First-principles data

We ran PBEsol on a substitutional vanadium impurity at the Nb site in Nb-Rh-Au compound Nb6RhAu in Pm-3 (sublattice concentration 1/24) and found that its D(E) averaged from about 0.4 eV below to about 0.4 eV above EF is 1.023 states/eV per atom.
When chalcopyrite ZnSnSb2 is calculated with r²SCAN+rVV10, the first-neighbor distance r(Zn–Sb) is 2.63 Å and the first-neighbor distance r(Sn–Sb) is 2.82 Å.
We ran r²SCAN with HSE06 band edges on the crystalline WC/HfSiO4 interface, with 4.5 O/nm² at the interface (remark: a learned potential made the glass; doubtful) and found that its hole Schottky barrier is 2.939 eV.
When ZrNbB2 (zirconium niobium boride) in Amm2 is calculated with r2SCAN, the average interband ε₂ between 800 and 2500 nm is 17.
When the (10-14) surface of Ta3MnFe8 in R3m is calculated with r2SCAN, the γ_surf is 2.87 J/m2.
We ran r²SCAN+rVV10 on Sb2Te2O7 in C2/m and found that its average QTAIM atomic volume of Sb is 19.6 Å3, its average QTAIM atomic volume of Te is 17.1 Å3 and its average QTAIM atomic volume of O is 14.5 Å3.
We ran r²SCAN+rVV10 on AgGa5Te8 (silver gallium telluride) in C2 and found that its calculated direct gap Eg,dir with spin-orbit coupling included is 0.18 eV.
When SrHfVO5 (strontium hafnium vanadium oxide) in C2/c is calculated with r²SCAN+U shifted to the HSE06 gap, the RI (long-wavelength limit) is 1.94, the electronic contribution to the dielectric constant is 3.77, the 589 nm refractive index is 1.99, the optical anisotropy Δn in the long-wavelength limit is 0.082, the birefringence value (Δn) at λ = 589 nm is 0.086 and the energy at which direct absorption first reaches 1 per micrometre is 2.75 eV.
When NaCaAt3 in P63/mmc (at p = 2 GPa) is calculated with r2SCAN, the lowest zone-center optical phonon frequency (negative if imaginary) is -73.56 cm-1, the mean clamped-ion dielectric constant is 4.016, the n∞ (orientational average) is 2.004 and the extraordinary minus ordinary refractive index is -0.046.
When a substitutional Mg impurity at the Ga site in GaAl3P4 (gallium aluminum phosphide) in P-43m (in the growth regime where the defect forms most readily) is calculated with r²SCAN with HSE06 band edges, the ΔEf(q = 0) with the Fermi energy at the VBM is 1.66 eV and the ΔEf(q = -1) with the Fermi energy at the VBM is 1.78 eV.
When NaPbIrH6 (sodium lead iridium hydride) in P3m1 is calculated with HSE06, the calculated VBM–CBM gap is 2.95 eV.
When Na2CoGeO4 in Pc is calculated with r²SCAN+U, the opposite-spin valence band edge below the VBM is 0.61 eV and the E_CBM(opposite spin) − E_CBM is 0.21 eV.
We ran r2SCAN on CuRu2(P2O7)2 in P-1 and found that its orbital-resolved DOS at EF for Cu 3d (eV⁻¹ per Cu atom) is 0.36, its orbital-resolved DOS at EF for Ru 4d (eV⁻¹ per Ru atom) is 1.22, its orbital-resolved DOS at EF for P 3p (eV⁻¹ per P atom) is 0.014 and its orbital-resolved DOS at EF for O 2p (eV⁻¹ per O atom) is 0.053.
When As2Te2S in R-3m is calculated with HSE06, the calculated Eg (direct) is 1.07 eV and the bandgap calculated with spin–orbit coupling (SOC) is 0.82 eV.
When the W-Ir-Al compound W6IrAl in Pm-3 is calculated with PBEsol, the lowest zone-center optical phonon frequency (negative if imaginary) is 108.3 cm-1, the electron-phonon interaction constant lambda is 0.729 and the electron mean free path λ (300 K) is 2.701 nm.
When YMoB4 in Pbam is calculated with HSE06, the calculated Eg (direct) is 0.63 eV, the ρ_calc is 6.04 g/cm³ and the ΔE vs. competing phases is -52 meV/atom. In experiments on it, the band gap is 0.28 eV (resistivity vs temperature).
When C28H32Cl2MnN8O2 in P-1 is calculated with r²SCAN+rVV10, the formation energy relative to the convex hull is 181 meV/atom, the cohesive energy (E_coh) is 4.84 eV per atom and the ρ_calc is 1.50 g/cm³.
We ran optB86b-vdW on fluorite-type PtSn2 and found that its D(E) averaged from about 0.2 eV below to about 0.2 eV above EF is 0.362 states/eV per atom and its Fermi velocity averaged over the Fermi surface is 8.827 10⁵ m/s.
When the Ni-Au-In compound NiAuIn2 in P-3m1 is calculated with r2SCAN, the orbital-resolved DOS at EF for Ni 3d (eV⁻¹ per Ni atom) is 0.41, the orbital-resolved DOS at EF for Au 5d (eV⁻¹ per Au atom) is 0.061, the orbital-resolved DOS at EF for In 5s (eV⁻¹ per In atom) is 0.078 and the orbital-resolved DOS at EF for In 5p (eV⁻¹ per In atom) is 0.42.
When the Mn-Au compound MnAu5 in P-62m is calculated with r2SCAN, the Mn 3d orbital occupancy per atom is 5.4, the mean energy of the filled manganese 3d states measured from the Fermi level is -3.64 eV, the Au 5d orbital occupancy per atom is 9.8 and the mean energy of the filled gold 5d states measured from the Fermi level is -4.52 eV.
When NaNbCl6 (sodium niobium chloride) in P21/c is calculated with r²SCAN+rVV10, the V/N is 25.1 Å3/atom. Measurements on it find a volume of 26.04 Å³/atom (diffraction).
When C4H6Cl10Ge4 in P-1 (uniaxially strained by +1% along [010]) is calculated with HSE06+D3, the calculated Eg (direct) is 5.397 eV, the strain energy Es is 0.000 meV/atom and the σ (uniaxial, tension positive) is 0.026 GPa.
When Sr2Pt7O18 in P-1 is calculated with r2SCAN, the total spin moment (SOC included) is 3.61 μB per formula unit.
When Ba2Au4ZnSi3 (barium gold zinc silicide) in P-4m2 is calculated with r2SCAN, the reflectance dip wavelength is 720 nm and the reflectance at the local minimum of the reflection spectrum is 53 %.